{"formula": "V2WO8", "sg": "Cm", "xc": "DFT (r2SCAN)", "density [g/cm^3]": 4.82, "signed distance to the hull of all other phases (positive above) [meV/atom]": 62, "cohesive energy (E_coh) [eV per atom]": 5.99}
{"formula": "Ge3Si2O(PO4)6", "sg": "P-31c", "xc": "DFT (r2SCAN)", "frequency of the most intense IR-active phonon from 770 to 1250 cm⁻¹ [cm-1]": 1116, "strength of the most intense infrared absorption line from 770 to 1250 cm⁻¹, normalised to the whole-spectrum total [%]": 12, "IR intensity of the strongest mode between 770 and 1250 cm⁻¹ [km/mol per formula unit]": 3769, "total IR intensity per unit volume between 770 and 1250 cm⁻¹ [km/mol per Å³]": 48.86}
{"formula": "Tl5TaO5", "sg": "Cmc2_1", "xc": "DFT (r2SCAN)", "CBM effective mass [m0]": 0.89}
{"formula": "KFe2F7", "sg": "I4/mmm", "xc": "r2SCAN+U", "formation energy per atom [eV per atom]": -2.7}
{"formula": "FeCoSi2", "sg": "P2_1", "xc": "DFT-PBE", "maximum local magnetic moment [μ_B]": 0.67, "saturation magnetic polarisation J_s [T]": 0.27, "Fermi-level spin polarization magnitude [%]": 30, "FM stabilisation energy against the most favourable competing order [meV per magnetic atom]": 19}
{"formula": "Zr2RuH", "sg": "I4/mcm", "xc": "DFT-PBE", "atomic volume [Å3/atom]": 15}
{"formula": "wurtzite AlN", "sg": "P63mc", "case": "+1% biaxial strain in the (10-10) plane", "xc": "HSE06+D3(BJ)", "theoretical E_g [eV]": 5.4, "expt.": "unstrained AlN (wurtzite, P63mc): band gap 6.2 eV (300 K, direct)"}
{"formula": "LaZnSb", "sg": "P4/nmm", "xc": "DFT (r2SCAN)", "net magnetic moment μ [Bohr magnetons per atom]": 0.0}
{"formula": "KPt4Cu", "sg": "P-6m2", "xc": "DFT (r2SCAN)", "density [g/cm^3]": 13.57, "cohesive energy (E_coh) [eV per atom]": 4.73, "electronic density of states at the Fermi level N(E_F) [per eV per atom]": 0.60}
{"formula": "GaAl2N3", "sg": "P-3m1", "case": "+2.4% biaxial strain in (0001), no Poisson relaxation", "xc": "HSE06@PBE", "theoretical E_g [eV]": 2.9, "expt.": "GaAl2N3 (alloy, P63mc): band gap 4.87 eV (film, optical transmittance and reflectance)"}
{"formula": "LiBaBr3", "sg": "Ama2", "xc": "DFT (r2SCAN)", "piezoelectric coefficient e_33 along the direction of its maximum [C/m2]": 0.54, "d_33,max [pC/N]": 25.2, "piezoelectric voltage coefficient g_33 along the direction of its maximum [mV m/N]": 282.1, "highest piezoelectric charge constant in shear [pC/N]": 26.1, "hydrostatic piezoelectric charge coefficient [pC/N]": 22.4, "highest piezoelectric coupling k² for thickness-longitudinal vibration [%]": 13.4}
{"formula": "Cs3Au3Sb2", "sg": "R-3m", "xc": "r2SCAN+rVV10", "density [g/cm^3]": 7.13, "signed distance to the hull of all other phases (positive above) [meV/atom]": -38, "cohesive energy (E_coh) [eV per atom]": 2.97}